{"compound": "wurtzite AlN", "space_group": "P63mc", "system": "+4.5% shear strain between [1-100] and [11-20]", "method": "TM", "energy relative to the unstrained cell [meV/atom]": 8.094, "shear stress [GPa]": 5.544}
{"compound": "Zn2SeS", "space_group": "No. 156", "method": "r²SCAN", "mean longitudinal polar phonon [meV]": 36}
{"compound": "amorphous indium zinc oxide (Zn/(In+Zn) = 0.32)", "method": "r²SCAN+rVV10", "remark": "a learned potential made the glass", "Cahill-Pohl minimum thermal conductivity at 300 K [W/(m K)]": 0.90, "Cahill-Pohl minimum thermal conductivity at high temperature [W/(m K)]": 1.0, "longitudinal speed of sound [km/s]": 5.00, "transverse speed of sound [km/s]": 2.47}
{"compound": "CoNi2Ir3", "space_group": "No. 12", "method": "r²SCAN", "sizes of spin moments (with spin-orbit coupling, Co) [μB]": 2.09, "sizes of spin moments (with spin-orbit coupling, Ni) [μB]": 0.79, "sizes of spin moments (with spin-orbit coupling, Ir) [μB]": 0.37, "net spin moment (with spin-orbit coupling) [μB per formula unit]": 4.55}
{"compound": "Sr3Cu2Ga2", "space_group": "No. 57", "method": "r²SCAN", "electrons per atom (filled shells, Cu 3d)": 9.8, "band centre from the Fermi level (filled shells, Cu 3d) [eV]": -3.07, "electrons per atom (filled shells, Ga 4s)": 1.6, "band centre from the Fermi level (filled shells, Ga 4s) [eV]": -6.04, "electrons per atom (filled shells, Ga 4p)": 3.2, "band centre from the Fermi level (filled shells, Ga 4p) [eV]": -1.57}
{"compound": "SrSmFeO4(001) surface", "space_group": "No. 39", "method": "r²SCAN+U", "remark": "may be polar", "surface energy [J/m²]": 1.2}
{"compound": "Hf5Te4", "space_group": "No. 87", "method": "r²SCAN", "net moment [μB per atom]": 0.0}
{"compound": "K2Mg3AcF12", "space_group": "No. 166", "method": "HSE06", "calculated band gap [eV]": 0.1}
{"compound": "Ti3Cu3O", "space_group": "Fd-3m", "system": "dilute Nb solute", "method": "r²SCAN", "remark": "it replaces Ti", "heat of solution at saturation [eV]": 0.50, "change of volume [Å³ per solute atom]": 2.1}
{"compound": "CaLaSn2", "space_group": "No. 38", "method": "the Boltzmann equation for a metal (on r²SCAN's electron-phonon coupling, with PBEsol's spin-orbit correction)", "mean free path of electrons at 300 K in r2SCAN, with any correction for spin-orbit coupling [nm]": 3.7, "phonon-limited resistivity at 300 K in r2SCAN, with any correction for spin-orbit coupling [μΩ cm]": 90.61, "resistivity at 300 K of a square wire 8 nm wide in r2SCAN, with any correction for spin-orbit coupling [μΩ cm]": 54.7, "Drude lifetime of the electrons at 300 K [fs]": 9.3, "ratio of the highest to the lowest resistivity by direction in r2SCAN, with any correction for spin-orbit coupling": 5.10, "phonon-limited resistivity at 300 K along the best direction in r2SCAN, with any correction for spin-orbit coupling [μΩ cm]": 46.10}
{"compound": "V3TeI4Cl3", "space_group": "No. 8", "method": "r²SCAN+U+rVV10", "site moments (Te) [μB]": -0.27}
{"compound": "MnFeGe", "space_group": "No. 59", "system": "at 4 GPa", "method": "MACE-MPA-0 (machine-learned potential)", "volume [Å³ per atom]": 13}
{"compound": "Y2Ir5B4", "space_group": "No. 69", "method": "r²SCAN", "field gradient Vzz (Y) [×10²¹ V/m²]": 6.58, "field gradient's asymmetry (Y)": 0.84, "field gradient Vzz (B) [×10²¹ V/m²]": 0.93, "field gradient's asymmetry (B)": 0.78, "quadrupole coupling size (B) [MHz]": 0.917, "highest NQR line (B) [MHz]": 0.502}
{"compound": "Sr2RhGa6", "space_group": "No. 164", "method": "r²SCAN", "states at the Fermi level per eV per atom of its element (Sr 4d)": 0.30, "states at the Fermi level per eV per atom of its element (Rh 4d)": 0.57, "states at the Fermi level per eV per atom of its element (Ga 4s)": 0.072, "states at the Fermi level per eV per atom of its element (Ga 4p)": 0.32}
{"compound": "LiUPuS4", "space_group": "No. 74", "method": "r²SCAN+rVV10", "energy above hull [meV/atom]": 90, "cohesive energy [eV/atom]": 5.17, "density [g/cm³]": 5.64, "formation energy with spin-orbit coupling [eV/atom]": -1.795}
{"compound": "YPS4", "space_group": "P-1", "system": "at 600 K", "method": "r²SCAN+rVV10", "cubic forces at classical thermal displacements percent of harmonic": 23, "four phonon percent of heat carrying phonons scattering": 15, "tunnelling percent of conductivity": 15}
{"compound": "TiVIn2", "space_group": "P4/mmm", "method": "r²SCAN", "volume [Å³ per atom]": 19}
{"compound": "BaNi", "space_group": "No. 63", "method": "r²SCAN", "volume [Å³ per atom]": 33}
{"compound": "AlInCu", "space_group": "Ima2", "method": "r²SCAN+D3(BJ)", "remark": "doubtful: it includes the strain energy of another functional's geometry", "energy of mixing from Al2Cu and In2Cu in the I4/mcm structure [meV/atom]": 79.09}
{"compound": "KHfON", "space_group": "No. 29", "method": "r²SCAN", "mean electron mass [electron masses]": 0.72}
{"compound": "amorphous aluminum-nitrogen-oxygen (42.9 at.% Al, 14.3 at.% N and 42.9 at.% O)", "system": "Cl_i", "method": "HSE06", "remark": "this method missed its lab check in oxides; a learned potential made the glass; only 3 of 6 sites gave a value", "standard deviation over sites of the vertical level above valence band (charge +1 to 0) [eV]": 0.38}
{"compound": "amorphous SiNH (atomic ratio Si:N:H = 74:6:20, mass density 2.265 g cm⁻³)", "method": "r²SCAN+rVV10", "remark": "a learned potential made the glass", "Young's modulus [GPa]": 96.693, "mean bond length [Å]": 2.274, "formation energy [eV/atom]": 0.135, "pressure [GPa]": 2.591}
{"compound": "La2Pt4CuZn3", "space_group": "No. 115", "method": "r²SCAN", "mean Bader basin volume (La) [Å³]": 21.0, "mean Bader basin volume (Pt) [Å³]": 23.4, "mean Bader basin volume (Cu) [Å³]": 14.0, "mean Bader basin volume (Zn) [Å³]": 13.1}
{"compound": "W3Ta4Mo5", "space_group": "Imm2", "method": "PBEsol", "longitudinal speed of sound in a polycrystal [km/s]": 5.266, "transverse speed of sound in a polycrystal [km/s]": 2.735, "elastic Debye temperature [K]": 361.1}
{"compound": "ZrSn15O32(010) surface", "space_group": "No. 69", "method": "r²SCAN", "surface energy [J/m²]": 1.4}
{"compound": "BiSbTe3", "space_group": "No. 10", "system": "La_Bi, in the growth that favours it most", "method": "r²SCAN+rVV10 with HSE06 band edges", "formation energy with Fermi level at valence band top (charge 0) [eV]": 0.73}
{"compound": "BaMo(PO4)2", "space_group": "No. 12", "method": "r²SCAN+U", "largest spin moment within a sphere [μB]": 1.10, "experimental value": "ordered moment = 1.42 μB (for Mo, with a calculated covalent form factor, at 1.5 K, by neutron diffraction, on a powder)"}
{"compound": "La2YScO6", "space_group": "No. 14", "method": "r²SCAN", "energy above hull [meV/atom]": 21, "cohesive energy [eV/atom]": 7.09, "density [g/cm³]": 5.90}
{"compound": "HoI2Br", "space_group": "No. 12", "method": "r²SCAN+rVV10 shifted to the HSE06 gap", "remark": "4f levels left out", "onset of direct absorption at 1 per μm [eV]": 4.13, "calculated onset above band gap [eV]": 0.43, "onset of direct absorption at 10 per μm [eV]": 4.36, "direct absorption at 589 nm [per μm]": 0.00, "efficiency of an ideal solar cell 0.5 μm thick by direct absorption [%]": 0.0}
{"compound": "TeF4(103) surface", "space_group": "No. 19", "system": "half a plane of F termination above F (out of TeF3), half a plane of Te2F2, TeF2 (out of TeF3), 2 F, 2 F, half a plane of F and 2 F, from the bulk band edges", "method": "r²SCAN+rVV10", "surface electron affinity [eV]": 3.6}
{"compound": "LaMg2Cu2", "space_group": "No. 12", "method": "r²SCAN", "volume [Å³ per atom]": 22}
{"compound": "LiMnBr4", "space_group": "No. 2", "method": "r²SCAN+U+rVV10", "net moment [μB per atom]": 0.0}